DFT results

## La2MgRh3Sb4 (P-4m2, No. 115)
DFT-r2SCAN results
La-5d N(EF) per eV per La atom: 0.36
La-4f N(EF) per eV per La atom: 0.093
Rh-4d N(EF) per eV per Rh atom: 0.48
Sb-5s N(EF) per eV per Sb atom: 0.050
Sb-5p N(EF) per eV per Sb atom: 0.24

## Na5NbS4Cl2 (Amm2, No. 38)
r2SCAN+rVV10 results
b-axis hole effective mass: 0.55 mₑ
effective mass of holes in the c direction: 3.4 mₑ
hole effective mass along the a axis: 38 mₑ

## alpha-quartz SiO2 (P3221), Al on Si's site next to interstitial Li
PBE0 results
(+1/0) level relative to the valence band maximum: 0.66 eV

## NaFe2(HPO4)(PO4) (P-1)
DFT-HSE06 results
computed smallest direct gap: 3.83 eV

## Sc2S3 (C2/c)
DFT-r2SCAN results
B0: 65 GPa

## Ag3InAl2Se6 (I-4, No. 82), (103) slab, terminated by 3 Se over In2Al, from the bulk band edges
DFT-HSE06 results
surface ionization potential: 6.3 eV

## C15 ZrCo2 (Fd-3m, No. 227)
r2SCAN+rVV10 results
atomic volume: 14 A^3/atom
experiment: volume 13.89 Å³/atom (diffraction)

## Ba2Cr3As2O2 (I4/mmm, No. 139)
DFT-r2SCAN results
phonon contribution to the Helmholtz free energy (T = 50 K): 36 meV atom⁻¹
phonon contribution to the Helmholtz free energy (T = 100 K): 33 meV atom⁻¹
phonon contribution to the Helmholtz free energy (T = 200 K): 15 meV atom⁻¹
phonon contribution to the Helmholtz free energy (T = 298 K): -13 meV atom⁻¹
phonon contribution to the Helmholtz free energy (T = 600 K): -139 meV atom⁻¹
phonon contribution to the Helmholtz free energy (T = 1000 K): -366 meV atom⁻¹

## C9H5O5Re (P-1, No. 2)
r2SCAN+rVV10 results
5d-projected electron count per Re site in the occupied bands: 5.7
mean energy of the filled rhenium 5d states measured from the valence band edge: -2.11 eV
1s-projected electron count per H site in the occupied bands: 0.6
mean energy of the filled hydrogen 1s states measured from the valence band edge: -6.58 eV
2p-projected electron count per C site in the occupied bands: 2.5
mean energy of the filled carbon 2p states measured from the valence band edge: -5.10 eV

## TlMnTiTe3 (P21/m, No. 11)
r2SCAN+rVV10 results
formation energy: -0.6 eV/atom

## PbS2 (P-3m1)
HSE06+D3 results
net spin moment: 0.0 Bohr magnetons per atom

## Zn2TaN3 (Cmc21, No. 36), V_Ta defect
r2SCAN with HSE06 band edges results
remark: further charges may be stable
(-3/-4) level relative to the valence band maximum: 3.44 eV
(-3/-4) level's depth below the conduction band minimum: 0.06 eV

## Sr2Pb2HoCu3O8 (P4/mmm)
DFT-HSE06 results
remark: 4f moments left out
max. abs. magnetic moment per Cu atom (within atomic spheres): 0.67 μ_B

## CsRb2MgI5 (Immm, No. 71)
PET-OMat-S (machine-learned potential) results
remark: without LO-TO splitting
highest-frequency Γ mode without LO–TO splitting: 176 cm⁻¹

## MnGaCr4S8 (F-43m, No. 216)
DFT-HSE06 results
computed energy gap: 0.0 eV

## Sc2MgCu (P4/mmm)
DFT-r2SCAN results
Im ε_inter at ħω = 3 eV: 6.2
Im ε_inter at ħω = 5 eV: 7.2

## Li3PO4(110) (lithiophosphate structure)–In(101) interface
r2SCAN+rVV10 results
remark: this method failed a lab check: a work of adhesion's change between two substrates
W_sep: 0.320 J/m2
effective work of adhesion min(W_sep, 2γ_metal): 0.322 J/m2
Young–Dupré contact angle: 112 degrees

## Ca2Pd6Ga (C2/m, No. 12), ε = +2% along [100], all other strain components zero
DFT-HSE06 results
electronic DOS in a window of about ±0.2 eV centered on the Fermi energy: 0.245 states/eV per atom
total energy per atom referenced to zero strain: 3.134 meV atom⁻¹
longitudinal stress in uniaxial tension (+) or compression (−): 2.674 GPa

## IrI3 (R-3, No. 148), 193Ir Mössbauer resonance
r2SCAN+rVV10 results
chemical isomer shift of Ir relative to iridium metal: -1.47 mm/s

## LiBaCuF6 (P312, No. 149)
DFT-r2SCAN results
density of states effective mass for electrons: 26 mₑ
effective density of states in the conduction band at 300 K: 3.3e+21 per cm³
E(next same-spin CB) − E(lowest CB): 0.00 eV
effective mass (holes): 12 mₑ
hole DOS effective mass: 12 mₑ
effective density of states in the valence band at 300 K: 1.1e+21 per cm³

## HoD3-type SmH3, electron carriers
r2SCAN + spin-orbit coupling results
remark: The undoped crystal's own electrons and holes change the coefficient by 10 μV/K or more up to 10¹⁸ per cm³ at 300 K, up to 10¹⁹ at 600 K and up to 10¹⁹ at 900 K, and the second set's often at heavier doping and lower temperature too. Those values, of which some even have their sign reversed, hang on the gap, and on giving electrons and holes the same relaxation time. r2SCAN usually makes a gap too narrow. In the DFT code and without spin-orbit coupling, HSE06 gives these bands a gap of 0.43 eV
thermopower S with 1e+18 carriers/cm³ at 300 K: -263 μV/K
thermopower S with 1e+19 carriers/cm³ at 300 K: -202 μV/K
thermopower S with 1e+20 carriers/cm³ at 300 K: -63 μV/K

## ScRuGe (P-62m, No. 189)
TASK results
electronic DOS in a window of about ±0.2 eV centered on the Fermi energy: 0.249 states/eV per atom

## Ca2LaPaO6 (R3, No. 146)
DFT-r2SCAN results
formation energy: -3.6 eV/atom

## Au2CuIn2Sn (R3m, No. 160)
vdW-DF-cx results
electronic DOS in a window of about ±0.4 eV centered on the Fermi energy: 0.354 states/eV per atom